Calculated properties

With a search for hops corrected in HSE06 (with a learned potential, which alone relaxed some or all structures), we obtain for thallium lead trichloride (Pnma) (ion: Cl, by: vacancy, directions: 3) a HSE06 migration energy for three-dimensional vacancy-mediated Cl diffusion of 0.19 eV.
Calculations on Mg2Co2P (P4/mbm) with r²SCAN yield a volume per atom of 14 Å³/atom.
With HSE06+SOC, we obtain for CB electrons in CaMgGe (P-62m) a maximum PF/τ at 300 K of 29 ×10¹⁰ W/(m K² s), a maximum PF/τ at 600 K of 65 ×10¹⁰ W/(m K² s) and a maximum PF/τ at 900 K of 92 ×10¹⁰ W/(m K² s).
With r²SCAN, we obtain for Ca2Ni3RuSi4 (P-4m2) a mean Bader basin volume V_Bader of Ca of 12.3 Å3, a mean Bader basin volume V_Bader of Ni of 15.4 Å3, a mean Bader basin volume V_Bader of Ru of 20.4 Å3 and a mean Bader basin volume V_Bader of Si of 15.4 Å3.
With r2SCAN+SOC, we obtain for ZnSnSbP (Cc) (remark: The undoped crystal's own electrons and holes change the coefficient by 10 μV/K or more up to 10¹⁸ per cm³ at 600 K and up to 10¹⁹ at 900 K, and the second set's often at heavier doping and lower temperature too. Those values hang on the gap, and on giving electrons and holes the same relaxation time. r2SCAN usually makes a gap too narrow. HSE06 gives these bands a gap of 0.91 eV) an electrical conductivity per relaxation time σ/τ of the undoped material in its most conductive direction at 300 K of 5.1e-05 ×10¹⁸ per Ω m s, an electrical conductivity per relaxation time σ/τ of the undoped material in its most conductive direction at 600 K of 0.031 ×10¹⁸ per Ω m s, an electrical conductivity per relaxation time σ/τ of the undoped material in its most conductive direction at 900 K of 0.37 ×10¹⁸ per Ω m s, an undoped σ/τ along the second-best conducting axis at 300 K of 2.5e-05 ×10¹⁸ per Ω m s, an undoped σ/τ along the second-best conducting axis at 600 K of 0.016 ×10¹⁸ per Ω m s and an undoped σ/τ along the second-best conducting axis at 900 K of 0.20 ×10¹⁸ per Ω m s.
Calculations on the NiSb2O4(100) surface (P42/mbc) (outermost layer SbO2 (out of Sb2O2), subsurface Sb (out of Sb2O2) and O) with r2SCAN+U yield a filled surface-state level above Ev of 0.59 eV and an isotropic surface stress f (tensile positive) of 0.2 N/m.
Calculations on CaZn2 (Imma) with r2SCAN+D3 yield an E_form of -0.3 eV/atom. Measurements on it find a formation enthalpy of -22.5 kcal/mol (298 K).
Calculations on Bi2In2Te5 (Cm) with HSEsol yield a crystallographic density Dx of 7.21 g/cm^3 and a decomposition energy ΔEd (compound minus competing phases) of 67 meV per atom.
With r²SCAN, we obtain for MgZn2TeO6 (C2/c) a Pugh ratio (K/G) of 2.52, a longitudinal speed of sound of 6.38 km s⁻¹, a S-wave velocity VS of 3.25 km s⁻¹, a mean sound speed of 3.64 km s⁻¹, a Debye temp. of 482 K and a minimum lattice contribution to the thermal conductivity of 1.4 W m⁻¹ K⁻¹.
Calculations on B3As2Sb (P3m1) (-2.25% biaxial strain in the (10-10) plane, other dimensions held) with GGA-PBEsol yield a calculated lowest direct bandgap of 1.556 eV.
With r²SCAN, we obtain for Sr4Pt3Ge (Pmm2) a zz component of the Ge electric-field-gradient tensor in its principal axis system of -2.03 ×10²¹ V/m² and a size of the Ge NMR quadrupolar coupling CQ of 9.62 MHz.
With r²SCAN, we obtain for Mg5Cd (Amm2) (on the lattice of Mg5In) a B0 of 38 GPa.
Calculations on p-type conduction in calcium metaniobate (Pbcn) with r2SCAN+SOC yield a Seebeck coefficient (1e+18 cm⁻³ doping, 600 K) of 814 μV/K, a Seebeck coefficient (1e+19 cm⁻³ doping, 600 K) of 616 μV/K, a Seebeck coefficient (1e+20 cm⁻³ doping, 600 K) of 418 μV/K and a Seebeck coefficient (1e+21 cm⁻³ doping, 600 K) of 228 μV/K.
With r2SCAN+rVV10, we obtain for rubidium calcium trichloride (I4/mcm) a size of the Ca NMR quadrupolar coupling CQ of 0.484 MHz and a highest pure quadrupole resonance frequency of calcium of 0.104 MHz.
With r2SCAN+rVV10, we obtain for Sc6MoO12 (R-3) a volume per atom of 11 Å³/atom.
Calculations on Sc4AlC2S (P-6m2) with r²SCAN yield a D(EF) of 0.30 per eV per atom.
Calculations on p-type conduction in beta-arsenic(III) telluride (R-3m) with r2SCAN+SOC (remark: The undoped crystal's own electrons and holes change the coefficient by 10 μV/K or more up to 10¹⁸ per cm³ at 300 K, up to 10¹⁹ at 600 K and up to 10²⁰ at 900 K, and the second set's often at heavier doping and lower temperature too. Those values, of which some even have their sign reversed, hang on the gap, and on giving electrons and holes the same relaxation time. r2SCAN usually makes a gap too narrow. HSE06 gives these bands a gap of 0.38 eV) yield a maximum PF/τ at 300 K of 15 ×10¹⁰ W/(m K² s), a maximum PF/τ at 600 K of 49 ×10¹⁰ W/(m K² s) and a maximum PF/τ at 900 K of 95 ×10¹⁰ W/(m K² s).
Calculations on SrMg2Pd2 (I4/mmm) with r²SCAN yield a mean Bader basin volume V_Bader of Sr of 20.6 Å3, a mean Bader basin volume V_Bader of Mg of 8.7 Å3 and a mean Bader basin volume V_Bader of Pd of 37.1 Å3.
With HSE, we obtain for Co on Cu's site in Cu2Al2Te3S (C2) a (+/0) defect level above the top of the valence band of 0.54 eV and a (+/0) defect level below the bottom of the conduction band of 1.52 eV.
Calculations on CuSiAsTe (R3m) with r²SCAN yield a crystallographic density Dx of 5.216 g/cm^3, an average distance from each atom to its closest neighbor of 2.420 Å, a lattice parameter along the a axis of 4.034 Å, a length of lattice vector c of 19.93 Å and an average distance from Si to its 4 nearest neighbors of 2.504 Å.
Calculations on an O substitutional on As (O_As) in 2H-gallium(III) arsenide with r2SCAN with HSE06 band edges (remark: further charges may be stable) yield a (+/-) defect level above the top of the valence band of 0.90 eV and a (+/-) defect level below the bottom of the conduction band of 0.45 eV.
Calculations on MgCo4P2 (P42/mnm) with r²SCAN yield a G-modulus of 77.5 GPa, an E of 203 GPa, a Poisson ratio (ν) of 0.31, a crystallographic density Dx of 6.51 g/cm^3, a hydrostatic bulk modulus of 177 GPa and a universal anisotropic index of 0.39.
Calculations on Sr2Pd4CuGa3 (P-4m2) with r²SCAN yield a Re(ε) at 633 nm of -9.4 and an ε2 at 633 nm of 11.
With r²SCAN, we obtain for Li4SrP2 (R-3m) (at 600 K) a κ_lat of 1.9 W m⁻¹ K⁻¹, an isotope-pure lattice thermal conductivity (LTC) of 1.9 W m⁻¹ K⁻¹, a lattice thermal conductivity κL for 100 nm grains of 1.6 W m⁻¹ K⁻¹, a lattice thermal diffusivity of 0.86 mm²/s, a constant-volume heat capacity of 2.23 MJ/(m³ K) and a heat-capacity-weighted anharmonic phonon linewidth as a percentage of frequency of 5.2.
Calculations on C16H18N2Zn (P-1) with r2SCAN+SOC yield a spin-splitting energy ΔE (VB) of 0.00 meV, a k-linear spin-splitting coefficient of the valence band of 0.00 eV Å, a spin-splitting energy ΔE (CB) of 0.00 meV and a CB spin-splitting coefficient α of 0.00 eV Å.
With r2SCAN+rVV10, we obtain for CH5B9Br5Cs (P4/nmm) a volume per atom of 17 Å³/atom. When it is measured, the volume is 17.73 Å³/atom (150 K, diffraction).
With r²SCAN, we obtain for Zr2Ni21B6 (Fm-3m) a plasma frequency ωp of 3.02 eV, a √⟨v_F²⟩ of 2.24 ×10⁵ m/s and a resistivity–mean free path product (ρλ) of 13.3 ×10⁻¹⁶ Ω m².
With HSE, we obtain for SrMo(BO3)2 (R-3) a maximum absolute site-projected moment within Mo spheres of 1.16 μB.
With r2SCAN+rVV10, we obtain for Ba2HgSbP (P21/m) an E_form of -1.0 eV/atom.
Calculations on the complex formed by a Be substitutional on Ga and a N substitutional on O (Be_Ga–N_O) in beta-gallia with HSE (remark: Be_Ga–N_O(+2) has rearranged away from the named sites; the host may rearrange around Be_Ga–N_O(+2); another spin is within 0.1 eV) yield a net spin moment at charge +2 of 2 μB.
With r2SCAN+rVV10, we obtain for a disordered solid solution of Bi1.75Ir0.25Te3 (R-3m) an average nearest-neighbor distance d(Bi–Te) of 3.16 Å and an average nearest-neighbor distance d(Ir–Te) of 2.71 Å.
With r2SCAN+SOC, we obtain for the RuPdAs(110) surface (F-43m) (6.1 Å film) a work function φ of 4.8 eV.